Calculated properties

MnNa2TeO6 (space group R3, no. 146), chromium on the manganese site, 1 of 4 replaced by HSE06 (remark: doubtful) => calculated widest gap in the density of states around EF 2.563 eV
Li2MnSiO4 (space group Pmn21) by r²SCAN+U => volume 10.5 Å³/atom; vs measured: volume 10.52 Å³/atom (295 K, diffraction)